Within r²SCAN+rVV10, InCTe (P-6m2) is found to have a V/N of 27.0 Å³/atom.

Within r2SCAN, Ti2Co5Al (I41/amd) is found to have a V/N of 12.3 Å³/atom.

Within r2SCAN, CaC2-type BaO2 is found to have a V/N of 16.6 Å³/atom. In the lab, it shows a volume of 16.33 Å³/atom (diffraction).

MgCdZn2O4 (R3m) (+1% uniaxial strain along [0001]) was studied in PBEsol, where its V/N equals 12.8 Å³/atom.